DFT results

| Crystal | Space group | Case | Method | Result | experiment |
|---|---|---|---|---|---|
| Ca3LuPd4 | No. 229 | - | PBEsol, quasi-harmonic to first order, at constant pressure, with the electrons' part, if any | isobaric heat capacity Cp at 300 K (PBEsol) 200.8 J/(mol K) | - |
| hexagonal niobium diboride (NbB2) | - | - | GGA-PBEsol | lowest zone-center optical phonon frequency (negative if imaginary) 436.2 1/cm; coefficient of linear expansion at 300 K averaged over the three principal axes 5.620 ×10⁻⁶ K⁻¹; linear thermal expansion coefficient perpendicular to the c axis at 300 K 3.012 ×10⁻⁶ K⁻¹; linear thermal expansion coefficient parallel to the c axis at 300 K 10.84 ×10⁻⁶ K⁻¹; mode-averaged Grüneisen parameter at T = 300 K 1.705; constant-pressure heat capacity at 300 K 49.50 J/(mol K) | linear thermal expansion coefficient = 8 10⁻⁶/K (300 to 1300 K), linear thermal expansion coefficient = 5.51 10⁻⁶/K (polycrystal, in the basal plane, 298 to 1023 K, high-temperature X-ray diffraction), linear thermal expansion coefficient = 8.5 10⁻⁶/K (powder, along c, 300 K, high-temperature X-ray diffraction), heat capacity = 47.78 J/(mol K) |
| NbPdAu2 | No. 59 | element: Au | a learned potential, harmonic, on a structure that the potential relaxed and DFT didn't | upper-to-lower edge frequency ratio of the lowest phonon band gap (machine-learning potential, 1 if no gap) 1; MLIP zero-point energy E_ZPE 24.8 meV/atom; harmonic lattice entropy at 298 K from ML force field phonons 152.8 J/(mol K); Au-projected average phonon frequency ⟨ω⟩ (ML potential) 110 1/cm; MLIP-predicted per-axis RMS thermal displacement of Au atoms at 298 K 0.069 Å | - |
| ordered Cd0.75Hg0.25S | No. 115 | - | GGA-PBEsol | lowest zone-center optical phonon frequency (negative if imaginary) 30.28 1/cm; coefficient of linear expansion at 300 K averaged over the three principal axes 3.436 ×10⁻⁶ K⁻¹; mode-averaged Grüneisen parameter at T = 300 K 0.409; constant-pressure heat capacity at 300 K 46.50 J/(mol K); entropy at 298.15 K 76.14 J/(mol K) | - |
| Mg2Pd2In | No. 127 | - | PBEsol, quasi-harmonic to first order, at constant pressure | isobaric heat capacity Cp at 300 K (PBEsol) 122.5 J/(mol K) | - |
| Rb2NaP | P63/mmc | - | a learned potential, harmonic, at constant volume, on a structure that the potential relaxed and DFT didn't | harmonic heat capacity at 298 K by a learned potential 97.2 J/(mol K) | - |
| MnCo2B | Pnma | - | PET-OMat, harmonic, on a structure that the potential relaxed and DFT didn't | upper-to-lower edge frequency ratio of the lowest phonon band gap (machine-learning potential, 1 if no gap) 1.43; MLIP zero-point energy E_ZPE 53.4 meV/atom; harmonic lattice entropy at 298 K from ML force field phonons 89.6 J/(mol K) | - |
| hexagonal cadmium telluride (CdTe) | - | - | GGA-PBEsol | lowest zone-center optical phonon frequency (negative if imaginary) 27.00 1/cm; coefficient of linear expansion at 300 K averaged over the three principal axes 4.878 ×10⁻⁶ K⁻¹; linear thermal expansion coefficient perpendicular to the c axis at 300 K 4.950 ×10⁻⁶ K⁻¹; linear thermal expansion coefficient parallel to the c axis at 300 K 4.735 ×10⁻⁶ K⁻¹; mode-averaged Grüneisen parameter at T = 300 K 0.512; constant-pressure heat capacity at 300 K 48.82 J/(mol K) | CdTe (F-43m): linear thermal expansion coefficient = 5 10⁻⁶/K (300 K), linear thermal expansion coefficient = 4.9 10⁻⁶/K (300 K), Grüneisen parameter = -0.85 (limit T to 0 K, from thermal data), heat capacity = 50.4 J/(mol K) (300 K); CdTe (zincblende, F-43m): linear thermal expansion coefficient = 4.9 10⁻⁶/K (average) |